Calculated properties

1. orthorhombic Cu2K2Br5 (Ima2): r²SCAN+rVV10 density 3.89 g/cm3
2. monoclinic FeMnSi2 (P2_1): r2SCAN meta-GGA density 6.10 g/cm3, energy above the convex hull of competing phases 40 meV atom⁻¹, cohesive energy (E_coh) 4.60 eV per atom, DOS at the Fermi level 0.50 per eV per atom
3. orthorhombic Nb2N3 (Immm), NM calculation: r2SCAN meta-GGA density 6.28 g/cm3, cohesive energy (E_coh) 6.56 eV per atom, DOS at the Fermi level 0.255 per eV per atom
4. orthorhombic Pd8V3Ti (Pmmm): r2SCAN meta-GGA density 9.98 g/cm3, energy above the convex hull of competing phases 32 meV atom⁻¹, cohesive energy (E_coh) 4.68 eV per atom, DOS at the Fermi level 0.69 per eV per atom
5. monoclinic BiLiNaSbSe4 (P2/m): r²SCAN+rVV10 density 5.67 g/cm3, energy above the convex hull of competing phases 23 meV atom⁻¹, cohesive energy (E_coh) 3.13 eV per atom
6. monoclinic LuSr2NaSi2O8 (P2_1/c): r2SCAN meta-GGA density 4.95 g/cm3, cohesive energy (E_coh) 6.18 eV per atom
7. orthorhombic Zn3Y2Ge (Fmmm): r2SCAN meta-GGA density 6.22 g/cm3
8. cubic Sn2Pd (Fm-3m): r2SCAN meta-GGA density 8.373 g/cm3, average distance from each atom to its closest neighbor 2.808 angstrom, lattice parameter along the a axis 6.485 angstrom, ⟨d_NN⟩ (Pd site, 8-fold coordination) 2.808 angstrom
9. cubic double perovskite WMgBa2O6: DFT (PBEsol) density 7.309 g/cm3, average distance from each atom to its closest neighbor 2.135 angstrom, lattice parameter along the a axis 8.072 angstrom, ⟨d_NN⟩ (Mg site, 6-fold coordination) 2.102 angstrom; vs experiment: a = 8.112 Å (diffraction)
10. Bi0.5Ti0.5Ox glass: r²SCAN+rVV10 (remark: a learned potential made the glass) density 6.71 g/cm3
11. Sr3(BO3)P (P63/mmc): r²SCAN+rVV10 density 3.88 g/cm3, energy above the convex hull of competing phases -41 meV atom⁻¹, cohesive energy (E_coh) 5.64 eV per atom
12. orthorhombic Cu3Sb2 (Pnma): r²SCAN+rVV10 density 8.35 g/cm3, energy above the convex hull of competing phases 116 meV atom⁻¹, cohesive energy (E_coh) 3.48 eV per atom, DOS at the Fermi level 0.36 per eV per atom
13. trigonal In2Co2Si3 (P-3m1): r2SCAN meta-GGA density 6.34 g/cm3, cohesive energy (E_coh) 4.30 eV per atom, DOS at the Fermi level 0.32 per eV per atom
14. orthorhombic SnTi3O8 (Immm): r2SCAN meta-GGA density 4.98 g/cm3, energy above the convex hull of competing phases 37 meV atom⁻¹, cohesive energy (E_coh) 6.26 eV per atom
15. Zn0.72Al0.28Ox glass: r²SCAN+rVV10 (remark: a learned potential made the glass) density 4.71 g/cm3
16. monoclinic Sc2O3 (C2/m): r2SCAN meta-GGA density 3.775 g/cm3, average distance from each atom to its closest neighbor 2.039 angstrom, lattice parameter along the a axis 11.86 angstrom, lattice parameter b 3.161 angstrom, cell length c 6.778 angstrom, ∠(a, c) of the conventional cell 107.2 degrees; vs experiment: Sc2O3 (cubic, Ia-3): density = 3.841 g/cm³ (theoretical density)